DFT results

According to r2SCAN, YSbF8 in P21/m, no. 11 has a bulk modulus of 46 GPa. At the rVV10 level, TiPtS2Se2 in P-3m1, no. 164 shows a bulk modulus of 44 GPa. At the r2SCAN+rVV10 level, otavite (CdCO3) in R-3c shows a bulk modulus of 111 GPa. When CdCO3 (R-3c) is measured, the bulk modulus is 97 GPa (calcite structure, powder, 300 K, high-pressure energy-dispersive XRD). At the r2SCAN level, Heusler Co2MnSb shows a bulk modulus of 182 GPa. At the BEEF-vdW, Reuss's bound, as under hydrostatic pressure level, monoclinic ZnWO4 shows a bulk modulus of 107 GPa. In experiments on ZnWO4 (P2/c), the bulk modulus is 145 GPa (wolframite, powder, high-pressure x-ray diffraction). At the r2SCAN+U level, Ca2AlCrO5 in Ima2, no. 46 shows a bulk modulus of 149 GPa. At the r2SCAN level, Sc6Ru5Ir in Immm, no. 71 shows a bulk modulus of 157 GPa. At the r2SCAN level, Ca3CdSn3 in C2/m, no. 12 shows a bulk modulus of 43 GPa. According to r2SCAN+rVV10, Y5Ge4Se14 in P1 has a bulk modulus of 46 GPa. At the r2SCAN level, AgCuF4 in I4/mcm, no. 140 shows a bulk modulus of 65 GPa. According to r2SCAN, MoPd5 in P-62m, no. 189 has a bulk modulus of 214 GPa. According to r2SCAN, Sr3CaRu2O9 in P21/c, no. 14 has a bulk modulus of 138 GPa.